Q: What does r²SCAN+U+rVV10 give for V₃OF₁₁ (Pc, monoclinic)?
A: The Neel temperature is 12 K, the mean field temperature is 27 K, the Curie Weiss temperature is -26 K, the magnon bandwidth is 14 meV and the fastest magnon speed is 5.6 km/s.

Task: estimate the r²SCAN-L result for Ga₃AlN₂Sb₂ (Cmm2, orthorhombic).
Answer: density of states within about 0.4 eV of the Fermi level 0.243 states/eV per atom

Task: estimate the r²SCAN with spin–orbit coupling result for conduction electrons in thorium orthogermanate (I4₁/amd, tetragonal).
Answer: Seebeck coefficient at 600 K (doping 1e+18 per cm³) -508 μV/K, Seebeck coefficient at 600 K (doping 1e+19 per cm³) -312 μV/K and Seebeck coefficient at 600 K (doping 1e+20 per cm³) -136 μV/K

Q: What does r2SCAN give for Ca2Zn2Si3 (Cmcm)?
A: The bulk modulus is 70 GPa.

Task: estimate the r2SCAN result for ordered TaGa₁.₅Al₀.₅ (C2/m, monoclinic).
Answer: mean interband ε2 from 800 to 2500 nm 35

Q: What does r2SCAN give for Ba2Ag4Zn3In (P-4m2) (remark: metallic, and in good metals electrons carry most of the heat)?
A: The bulk over shear modulus is 4.73, the longitudinal sound speed is 3.05 km/s, the transverse sound speed is 1.24 km/s, the mean sound speed is 1.40 km/s, the Debye temperature is 144 K and the minimum lattice thermal conductivity is 0.37 W/(m K).

Task: estimate the r2SCAN result for BaCuScSe3 (Cmcm).
Answer: r2SCAN gap without the coupling 0.87 eV

Task: estimate the r²SCAN+SOC result for WMoRu (P4/nmm).
Answer: theoretical band gap 0.00 eV

Q: What does PBEsol give for substitutional C on the N site (next to 1 Al and 3 Ga) in Ga₃AlN₂P₂ (P3m1, trigonal) (1 of 8 replaced) (remark: doubtful)?
A: The substitution energy is 1.79 eV.

Q: What does r2SCAN give for Ba₆In₂O (Fm-3m, cubic)?
A: The theoretical band gap is 0.00 eV.

Task: estimate the r2SCAN result for Li₂SnS₃ (C2/c, monoclinic).
Answer: volume 18.2 Å³/atom
When it is measured, the volume is 18.06 Å³/atom (296 K, diffraction).

Task: estimate the r²SCAN+U result for Li4VF7 (F-43m).
Answer: energy of formation -3.17 eV/atom

Task: estimate the r2SCAN result for Ba3Sr7Ca2 (P2/m).
Answer: plasma frequency 1.07 eV, rms Fermi velocity 1.75 ×10⁵ m/s, resistivity times mean free path 83.8 ×10⁻¹⁶ Ω m², lowest plasma frequency 0.90 eV, highest plasma frequency 1.17 eV and resistivity times mean free path along best axis 74.1 ×10⁻¹⁶ Ω m²

Q: What does r²SCAN+U+rVV10 give for K₃MgMn₂Cl₉ (P-3m1, trigonal)?
A: The quadrupole coupling size (Mn) is 0.086 MHz and the highest NQR line (Mn) is 0.026 MHz.

Q: What does r²SCAN+rVV10 with HSE06 band edges give for Pm-3m LaAlO3(110) on F-43m Li2AgSb(110)?
A: The valence offset (film less substrate) is -4.65 eV and the conduction offset (film less substrate) is -0.44 eV.

Task: estimate the r2SCAN result for the (0001) surface of SrPt3Al2 (P6/mmm) (ending in half a plane of SrAl2 over 3 Pt).
Answer: outer atoms move out from slab middle (Sr) -0.34 Å and outer atoms move out from slab middle (Al) -0.14 Å